Simulation summary

r2SCAN run on HgB3O5 (space group No. 2) finished: calculated electronic band gap = 3.1 eV
r2SCAN run on MgInP3O9 (space group No. 188) finished: calculated electronic band gap = 3.5 eV
HSE06 run on Li2ThF6 (space group No. 150) finished: calculated electronic band gap = 9.3 eV
TASK run on rock-salt SrS (space group Fm-3m) finished: calculated electronic band gap = 3.9 eV [observed: band gap = 4.1 eV (298 K)]
HSE06 run on RbBiMgMnO6 (space group P312) finished: calculated electronic band gap = 3.7 eV
GW (G0W0 from PBE) run on lonsdaleite Si, +0.5% [11-20] uniaxial strain finished: calculated electronic band gap = 0.9 eV [observed: unstrained Si (4-layer polytype, P63/mmc): band gap = 1.2 eV (optical transmission)]
r2SCAN run on CoAgSi2 (space group No. 26) finished: calculated electronic band gap = 0.0 eV
LDA run on In2Al3As5 (space group No. 44), (100) face, film 4.1 angstroms in thickness finished: calculated electronic band gap = 1.7 eV
r2SCAN run on Lu2TeO6 (space group No. 19) finished: calculated electronic band gap = 3.9 eV
PBEsol run on Mg3Sb2 (space group P-3m1), -0.75% biaxial strain in the (0001) plane finished: calculated electronic band gap = 0.2 eV [observed: unstrained Mg3Sb2 (hexagonal, P-3m1): band gap = 0.82 eV]
r2SCAN run on KLiTe (space group P4/nmm) finished: calculated electronic band gap = 3.1 eV
r2SCAN run on ZnThN2 (space group No. 156) finished: calculated electronic band gap = 1.9 eV
HSE06 run on Rb2LiNbO4 (space group No. 36) finished: calculated electronic band gap = 5.5 eV
HSE06 run on Sr3Sb2O2Te4 (space group No. 12) finished: calculated electronic band gap = 1.7 eV
HSE06 run on NaTl2AlF6 (space group No. 225) finished: calculated electronic band gap = 5.6 eV
r²SCAN+D4 run on Bi2TeO6 (space group No. 64) finished: calculated electronic band gap = 2.1 eV
r2SCAN run on Bi4Ti3O12 (space group I4/mmm) finished: calculated electronic band gap = 2.0 eV [observed: Bi4Ti3O12 (phase not stated): band gap = 3.1 eV]
r2SCAN run on TaW (space group Pm-3m) finished: calculated electronic band gap = 0.0 eV
HSE06 run on TlPb2S2Br (space group C2/m) finished: calculated electronic band gap = 1.8 eV
HSE06@PBE run on tetragonal MgH2, +6.75% shear, axes [001] and [100] finished: calculated electronic band gap = 4.6 eV
WC run on half-Heusler ScNiSb, -2.4% [001] uniaxial strain (remark: doubtful: the gap is so narrow that the bands may be crossed or inverted) finished: calculated electronic band gap = 0.1 eV [observed: unstrained ScNiSb (F-43m): band gap = 0.38 eV (Arrhenius fit of resistivity)]
PBE0@PBE run on NaInS2 (space group Pna21) finished: calculated electronic band gap = 3.8 eV [observed: NaInS2 (R-3m): band gap = 2.3 eV]
r2SCAN run on ferroselite (FeSe2), 4 GPa finished: calculated electronic band gap = 0.8 eV [observed: FeSe2 (orthorhombic, Pnnm) at ambient pressure: band gap = 1.0 eV]
r2SCAN run on NiPtAl4 (space group No. 123) finished: calculated electronic band gap = 0.0 eV